Calculated properties

Crystal & Space group & Case & Method & Remark & Result & experiment \\
\hline
CaMgFe4O8 & R3m & - & rigid-ion Morse (force field) & - & lowest zone-center optical phonon frequency (negative if imaginary) 147.8 1/cm & - \\
KAsF6 & F-43m, no. 216 & - & r2SCAN+rVV10 & - & calculated direct gap E_g^dir 6.69 eV & - \\
pyrite-type CuTe2 & - & - & PBEsol with the coupling to phonons & - & γ 5.81 mJ/(mol K²) & - \\
Rh2BiAs & Pmn21, no. 31 & - & anisotropic Eliashberg theory in r2SCAN & - & superconducting transition temperature from anisotropic Eliashberg theory with the r2SCAN functional 1.5 K & - \\
Hg5Al2Cl8 & P-1, no. 2 & - & r2SCAN+D4 & - & formation energy per atom -1.18 eV atom⁻¹ & - \\
NaCl-type YS & - & ε_biax = -1.6% in the (001) plane & PET-OMAD-S (machine-learned potential) & - & average volume per atom 19.7 Å^3/atom & unstrained YS (Fm-3m): volume 20.65 Å³/atom (diffraction) \\
L12 Pd3Ti & - & - & WC & - & calculated energy band gap 0.00 eV & - \\
FeIr8 & I4/mmm, no. 139 & - & DFT-r2SCAN & - & net magnetization 0.00 Bohr magnetons per atom & - \\
Al2La & Fd-3m, no. 227 & same cell size and shape as Mg2La & DFT-PBE & - & average DOS within approximately ±0.2 eV of the Fermi level 0.771 states/eV per atom & - \\
NaCl-type NaI & - & (110) facet, d_slab = 11.3 Å & PBE+D3(BJ) & doubtful: it includes the strain energy of another functional's geometry & surface formation energy 0.34 J/m2 & - \\
rutile-type IrO2 & - & at p = 6 GPa & DFT-PBEsol & - & elastic stiffness c33 714.1 GPa; elastic stiffness c44 109.5 GPa; ν_H 0.364 & - \\
Lu3PbC & Pm-3m, no. 221 & - & DFT (LDA) & - & lowest zone-center optical phonon frequency (negative if imaginary) 89.97 1/cm & - \\
Co3Ni2Rh & Amm2, no. 38 & - & r2SCAN+rVV10 & - & ρ 9.84 g/cm3; cohesive energy per atom 5.11 eV atom⁻¹; DOS at the Fermi level 0.62 per eV per atom & - \\
Sr3MnN3H & P63/m, no. 176 & double counting: fixed, kelvin: 600 & PBEsol+DMFT at 600 K with a fixed double counting, paramagnetic & - & band gap of the paramagnetic state from DMFT 0.0 eV; DMFT mass renormalization 2.0; γ_DMFT per f.u. 49.4 mJ/(mol K²); maximum persistent local moment μ_loc (one Cartesian component, paramagnetic DMFT) 1.1 Bohr magnetons; largest DMFT instantaneous local moment m_inst along the spin quantisation axis 1.96 Bohr magnetons & - \\
LaC6 & R-3m, no. 166 & - & DFT-r2SCAN & - & average volume per atom 11.1 Å^3/atom & - \\
CdFe2F6 & C2/c, no. 15 & - & DFT-r2SCAN & - & net magnetization 0.00 Bohr magnetons per atom & - \\
SrSO4 & I41/a, no. 88 & - & DFT-r2SCAN & - & ρ 3.98 g/cm3; cohesive energy per atom 5.07 eV atom⁻¹ & SrSO4 (celestite, Pnma): density 4 g/cm³ (specific gravity) \\
CoCuAg2 & Fm-3m, no. 225 & - & EAM (force field) & - & elastic stiffness c11 106.5 GPa; elastic stiffness c12 124.9 GPa; elastic stiffness c44 67.60 GPa & - \\
P4O3S6 & P21/m & - & r2SCAN+D4 & - & ρ 2.19 g/cm3; decomposition energy (negative if stable) 11 meV atom⁻¹ & density 2.13 g/cm³ (monoclinic) \\
Li2ZrN2 & P-3m1 & +1.6% biaxial strain in the (0001) plane, other dimensions held & DFT-r2SCAN & - & directionally averaged hole effective mass (harmonic mean) 0.515 m_0; E_strain 6.732 meV atom⁻¹; ⟨σ_∥⟩ (tension positive) 6.944 GPa & - \\
Zr2P2S & P-3m1, no. 164 & - & PET-MAD-S 1.6 (machine-learned potential) & - & formation energy per atom -1.09 eV atom⁻¹ & - \\
AlF3 & Fd-3m, no. 227 & - & DFT-r2SCAN & - & net magnetization 0.00 Bohr magnetons per atom & - \\
Hg6GeSe & P3m1, no. 156 & - & r2SCAN+rVV10, from the optical spectrum & - & free-carrier plasma energy 3.16 eV & - \\
YNi2B2C & I4/mmm, no. 139 & ε_biax = -3% in the (001) plane & DFT (LDA) & - & average DOS within approximately ±0.2 eV of the Fermi level 0.460 states/eV per atom; E_strain 21.87 meV atom⁻¹; ⟨σ_∥⟩ (tension positive) -12.46 GPa & - \\